Computed values

With r2SCAN and r2SCAN+rVV10, we obtain for Sr2BiGaS5 (space group #36) an ε(0) of 20.2.

Calculations on a neutral O vacancy in α-quartz GeO2 (space group P3121) (O-rich) with r2SCAN yield a defect formation energy (no ionic relaxation) of 4.31 eV and a ΔM_net of 0.0 μ_B.

Calculations on ThRh4B4 (space group P42/nmc) with r2SCAN yield a L* (CIELAB colour) of 75, a color coordinate a* of 0.00, a CIE b* of 1 and a colour coordinate C* (CIELAB) of 1.

With r2SCAN, we obtain for Zr2Ta2FeCo (space group #90) (1 + 1 superlattice) an enthalpy of formation of -0.01 eV per atom.

Calculations on Hf2Ru (space group #139) (on the lattice of Ti2Ru) with r2SCAN yield a DOS near E_F (about ±0.2 eV) of 0.680 states/eV per atom, an average band velocity magnitude at E_F of 4.773 10⁵ m/s, a directionally averaged bare plasma frequency of 5.919 eV, an ω_p (basal plane) of 6.622 eV, a Drude plasma frequency for light polarized along c of 4.171 eV and a direction-averaged ρλ of 8.094 10⁻¹⁶ Ω m².

With HSE06, we obtain for La2(HPO3)3·H2O (space group #15) a computed bandgap energy of 7.24 eV.

With r2SCAN, we obtain for NiZn2Al (space group #194) a Zn quadrupolar coupling constant C_Q (absolute value) of 7.83 MHz, a highest zero-field quadrupole resonance frequency of the Zn nuclei of 2.35 MHz, an electric field gradient (EFG) V_zz at aluminum nuclei of 5.10 ×10²¹ V/m², an asymmetry parameter η of the Al EFG tensor of 0.00, an Al quadrupolar coupling constant C_Q (absolute value) of 18.1 MHz and a highest zero-field quadrupole resonance frequency of the Al nuclei of 5.42 MHz.

With r2SCAN, we obtain for Sc2Ir3PtSi4 (space group #115) (remark: metallic, and in good metals electrons carry most of the heat) a B/G of 3.12, a longitudinal elastic wave velocity (v_l) of 5.24 km/s, a shear-wave speed c_s of 2.49 km/s, a Debye sound velocity v_D of 2.80 km/s, a Θ_D of 331 K and a minimum lattice thermal conductivity κ_min of 0.90 W/mK.

With PBEsol, we obtain for delafossite LaCuO2 (space group #166) (+2.4% biaxial strain in the (0001) plane) (remark: without LO-TO splitting) a highest optical phonon frequency at Γ of 646 cm-1. Experiment gives unstrained LaCuO2 (3-layer polytype, R-3m) a highest zone-centre phonon of 652 cm⁻¹ (powder, Raman).

With HSE06, we obtain for RbMnPaS3 (space group #63) a computed bandgap energy of 0.00 eV.

Calculations on the Nb_{In} defect in a-In2O3 (mean over sites) with r2SCAN (remark: the same calculation in HSE06 failed its lab check; a learned potential made the glass; only 1 of 6 sites gave a value) yield a charge-state transition level (2+/0) referenced to the VBM of 1.81 eV.

Calculations on MnPtNi4 (space group #65) with PBEsol yield an enthalpy of formation of -0.11 eV per atom.